First-principles data

Within PET-OMAD-S (machine-learned potential), I4 K3 Li1 [Pm-3m, No. 221] is found to have a Hill shear modulus of 6.38 GPa, a Young's modulus (Voigt–Reuss–Hill average) of 16.54 GPa, an ω_max(Γ) of the simulation cell of 124.4 cm⁻¹, a Poisson's ratio (Voigt–Reuss–Hill average) of 0.297, a speed of sound (longitudinal, polycrystalline) of 2.580 km s⁻¹ and a polycrystalline shear wave velocity of 1.387 km s⁻¹.
Ag1 Rh1 Sc2 [P4/mmm, No. 123] was studied in PET-OMAD-S (machine-learned potential), where its Hill shear modulus equals 41.69 GPa, its Young's modulus (Voigt–Reuss–Hill average) equals 111.4 GPa, its ω_max(Γ) of the simulation cell equals 266.2 cm⁻¹, its ΔH_mix relative to ScRh (Pm-3m) and ScAg (Pm-3m) equals 43.58 meV atom⁻¹, its Poisson's ratio (Voigt–Reuss–Hill average) equals 0.337 and its speed of sound (longitudinal, polycrystalline) equals 4.877 km s⁻¹.
Within PET-OMAD-S (machine-learned potential), Ba1 O4 Sr3 [Pm-3m, No. 221] is found to have a Hill shear modulus of 50.16 GPa, a Young's modulus (Voigt–Reuss–Hill average) of 125.6 GPa, an ω_max(Γ) of the simulation cell of 300.8 cm⁻¹, a ΔH_mix relative to SrO (Fm-3m) and BaO (Fm-3m) of 43.80 meV atom⁻¹, a Poisson's ratio (Voigt–Reuss–Hill average) of 0.252 and a speed of sound (longitudinal, polycrystalline) of 5.313 km s⁻¹.
Within PET-OMAD-S (machine-learned potential), potassium iodide (KI) [Fm-3m, No. 225] (at 3 GPa) is found to have a Hill shear modulus of 7.53 GPa, a Young's modulus (Voigt–Reuss–Hill average) of 20.63 GPa, an elastic stiffness c11 of 65.00 GPa, an elastic stiffness c12 of 7.31 GPa, an elastic stiffness c44 of 1.59 GPa and a Poisson's ratio (Voigt–Reuss–Hill average) of 0.370. Measurements on KI (Fm-3m) at ambient pressure find a shear modulus of 6.21 GPa, a Young's modulus of 14 GPa, a C11 of 26.7 GPa (adiabatic), a C12 of 4.5 GPa (ultrasonic pulse technique) and a Poisson's ratio of 0.3. Measurements on KI (cubic, Fm-3m) at ambient pressure find a C44 of 3.7 GPa (single crystal, 298 K).